compound; symmetry; system; functional; remark; result; measured
Co2Ni; C2/m; -; DFT-r2SCAN; -; "resistivity times mean free path along worst axis 7.50 ×10⁻¹⁶ Ω m²; spin polarisation of current 66 %"; -
Y2PtAg; Fm-3m; -; optPBE-vdW; -; lowest optical phonon at the zone centre (negative if imaginary) 54.85 cm⁻¹; -
Eu2SiO3Cl2; I4/m; -; DFT-HSE06; -; theoretical least direct gap 3.04 eV; -
HfAg5; P4/mmm; biaxial ε∥ = -1%, (001) plane; MACE-MPA-0 (machine-learned potential); -; "energy relative to the unstrained cell 0.268 meV/atom; mean in-plane stress, positive in tension -0.257 GPa"; -
film of LaB6(111) on Al(111); -; -; r²SCAN+rVV10; -; "work of separation 1.37 J/m²; shortest distance across 2.26 Å; contact potential -0.23 eV"; -
Ti6MnSe2; P-62m; -; DFT-r2SCAN; -; "interband ε2 (0.5 eV) 61; interband ε2 (0.75 eV) 60; interband ε2 (1 eV) 38; interband ε2 (1.25 eV) 41; interband ε2 (1.5 eV) 33; interband ε2 (2 eV) 25"; -
film of Bi(0001) on Cd(0001); -; -; r²SCAN+rVV10; -; "work of separation 0.579 J/m²; shortest distance across 3.07 Å; contact potential 0.356 eV"; -
Ta4GeC2P; P-6m2; -; DFT-r2SCAN; -; "colour CIELAB (L*) 79; colour CIELAB (a*) 2; colour CIELAB (b*) 4; colour CIELAB (C*) 5"; -
ZnMnSn2O6; R3; -; r²SCAN+U; -; sizes of spin moments (with spin-orbit coupling, Mn) 4.20 μB; -
WPd9Cu2; P4/mmm; -; DFT-r2SCAN; -; "states at the Fermi level per eV per atom of its element (W 5d) 1.20; states at the Fermi level per eV per atom of its element (Pd 4d) 0.78; states at the Fermi level per eV per atom of its element (Cu 3d) 0.33"; -
K7US6; R3; -; DFT-HSE06; -; theoretical least direct gap 2.61 eV; -
VRh2Ir; Ama2; -; DFT-r2SCAN; metallic, and in good metals electrons carry most of the heat; "electronic thermal conductivity by Wiedemann Franz at 300 K 58 W/(m K); bulk over shear modulus 1.90; longitudinal sound speed 6.11 km/s; transverse sound speed 3.40 km/s; mean sound speed 3.79 km/s; Debye temperature 473 K; minimum lattice thermal conductivity 1.3 W/(m K)"; -
Hf2TiNi2Rh2As4; Pm; -; DFT-r2SCAN; -; "mean phonon frequency (Hf) 113 cm-1; mean phonon frequency (Ti) 218 cm-1; mean phonon frequency (Ni) 182 cm-1; mean phonon frequency (Rh) 141 cm-1; mean phonon frequency (As) 191 cm-1"; -
Y4PdZn2Al; R-3m; -; DFT-r2SCAN; -; "interband ε2 (0.5 eV) 69; interband ε2 (0.75 eV) 32; interband ε2 (1 eV) 20; interband ε2 (1.25 eV) 15; interband ε2 (1.5 eV) 18; interband ε2 (2 eV) 16"; -
HgGeSe; P2_1/m; -; r²SCAN with spin-orbit coupling; -; inversion energy by r2SCAN (negative if inverted) 0.20 eV; -
TbAuGe; P63mc; -; r²SCAN with spin–orbit coupling; The undoped crystal's own electrons and holes change the coefficient by 10 μV/K or more up to 10²⁰ per cm³ at 300 K, up to 10²⁰ at 600 K and up to 10²⁰ at 900 K, and the second set's often at heavier doping and lower temperature too. Those values, of which some even have their sign reversed, hang on the overlap, and on giving electrons and holes the same relaxation time. r2SCAN can close a real gap. In the DFT code and without spin-orbit coupling, HSE06 gives these bands no gap; "undoped Seebeck coefficient with scattering by density of states (300 K) 99 μV/K; undoped Seebeck coefficient with scattering by density of states (600 K) 58 μV/K; undoped Seebeck coefficient with scattering by density of states (900 K) 44 μV/K"; -
8H-ZnS; P63mc; S vacancy, site 2b at 1/3 2/3 0.47; DFT-HSE06; -; "transition level above valence band (+2/0) 1.58 eV; transition level below conduction band (+2/0) 1.80 eV; transition level above valence band (0/-1) 3.08 eV; transition level below conduction band (0/-1) 0.31 eV; transition level above valence band (-1/-2) 3.08 eV; transition level below conduction band (-1/-2) 0.30 eV"; -
C5H4N2O2; P2_1/m; -; HSE06+D3(BJ); -; volume 9.9 Å³/atom; volume 10.17 Å³/atom (293 K, diffraction)
ordered Hg0.25Zn0.75Se; I-42m; -; DFT-r2SCAN; -; "shear modulus (Hill average) 25.07 GPa; Young's modulus (Hill average) 66.25 GPa; elastic constant C11 82.57 GPa; elastic constant C12 51.65 GPa; elastic constant C13 51.50 GPa"; -
NaCuZrS3; Cmcm; F(S) defect, Wyckoff position 8f (0, 0.37, 0.56); r²SCAN with HSE06 band edges; further charges may be stable; "unpaired electrons (charge +1) 0.00; unpaired electrons (charge 0) 1"; -
NaLiZnTe2; I-4m2; -; DFT-PBEsol; -; volume 25.8 Å³/atom; -
amorphous C:H (19 at.% H, ρ = 2.819 g/cm³); -; -; r²SCAN+rVV10; "a learned potential made the glass; the glass is under strong stress; this method failed its lab check; its conductivities tend to be low"; "Allen-Feldman thermal conductivity at 300 K 1.97 W/(m K); thermal diffusivity at 300 K 1.00 mm²/s"; -
Ga2Al2BAs5; R3m; -; DFT-r2SCAN; -; volume 21.1 Å³/atom; -
Sr2ScSbO6; P2_1/c; Si(Sb) defect, growth conditions most conducive to defect formation; r²SCAN with HSE06 band edges; further charges may be stable; "formation energy with Fermi level at valence band top (charge 0) 2.55 eV; formation energy with Fermi level at valence band top (charge -1) 3.96 eV"; -